{"compound": "monoclinic K4Mo2O6S2·3H2O", "space_group": "C2/c", "method": "DFT-r2SCAN", "gap slope with pressure [meV/GPa]": -6.9, "calculated gap slope with log volume [eV]": 0.16, "calculated least direct gap slope with log volume [eV]": -0.14, "hydrostatic bulk modulus [GPa]": 23.2}
{"compound": "hexagonal ordered GaTe0.25Se0.75", "space_group": "P6_3mc", "method": "r2SCAN+rVV10", "gap slope with pressure [meV/GPa]": -47.8, "calculated gap slope with log volume [eV]": 1.24, "calculated least direct gap slope with log volume [eV]": 1.24, "hydrostatic bulk modulus [GPa]": 26.0}
{"compound": "trigonal ordered Mg0.5Zn0.5S", "space_group": "P3m1", "method": "DFT-r2SCAN", "gap slope with pressure [meV/GPa]": 62.7, "calculated gap slope with log volume [eV]": -4.23, "calculated least direct gap slope with log volume [eV]": -4.23, "hydrostatic bulk modulus [GPa]": 67.6}
{"compound": "inverse spinel Zn2SnO4", "space_group": "Imma", "method": "DFT-r2SCAN", "gap slope with pressure [meV/GPa]": 23.1, "calculated gap slope with log volume [eV]": -3.75, "calculated least direct gap slope with log volume [eV]": -3.75, "hydrostatic bulk modulus [GPa]": 162, "experiment": "Zn2SnO4 (inverse cubic spinel, Fd-3m): bulk modulus 150 GPa (300 K, high-pressure synchrotron powder XRD)"}
{"compound": "cubic CsTlF3", "space_group": "Fm-3m", "method": "DFT-r2SCAN", "gap slope with pressure [meV/GPa]": -132, "calculated gap slope with log volume [eV]": 4.80, "calculated least direct gap slope with log volume [eV]": 4.54, "hydrostatic bulk modulus [GPa]": 36.2}
{"compound": "triclinic C6H8O4Zn", "space_group": "P-1", "method": "r2SCAN+rVV10", "gap slope with pressure [meV/GPa]": 33.9, "calculated gap slope with log volume [eV]": -0.65, "calculated least direct gap slope with log volume [eV]": -0.65, "hydrostatic bulk modulus [GPa]": 19.1}